1. LaFeC in Fmmm: r²SCAN+rVV10 net magnetic moment 0.0 μB/atom
2. Al4B6O15 in R3, B vacancy, site 9b at 0.18 0.04 0.31: HSE06 hybrid DFT transition level above valence band (+2/+1) 0.38 eV, transition level below conduction band (+2/+1) 7.38 eV, transition level above valence band (+1/0) 2.13 eV, transition level below conduction band (+1/0) 5.63 eV, transition level above valence band (0/-1) 2.54 eV, transition level below conduction band (0/-1) 5.23 eV
3. CsRb2PaS4 in C2/m: r²SCAN+rVV10 electrons per atom (filled shells, Cs 5p) 6.0, band centre from the valence band top (filled shells, Cs 5p) -7.61 eV, electrons per atom (filled shells, Rb 4p) 6.0, band centre from the valence band top (filled shells, Rb 4p) -10.33 eV, electrons per atom (filled shells, Pa 6d) 2.7, electrons per atom (filled shells, Pa 5f) 1.7
4. Al2SnTe in I-42d: HSE06 hybrid DFT calculated least direct gap 1.71 eV, calculated band gap with spin-orbit coupling 1.47 eV, calculated least direct gap with spin-orbit coupling 1.53 eV
5. lead zirconate in P2_1/m, pressure: 16 GPa: r2SCAN meta-GGA calculated smallest direct gap 3.381 eV
6. B11 TiAu in P4/nmm: BLYP volume 18 Å³/atom; vs observed: TiAu (Pm-3m): volume = 17.23 Å³/atom (diffraction)
7. Hf3CSb in Cmcm: r2SCAN meta-GGA interband ε2 (0.5 eV) 45, interband ε2 (0.75 eV) 28, interband ε2 (1 eV) 26, interband ε2 (1.25 eV) 24, interband ε2 (1.5 eV) 23, interband ε2 (2 eV) 16
8. LaYAuZn in F-43m: SOGGA (remark: without LO-TO splitting) highest zone-center phonon frequency 134 cm-1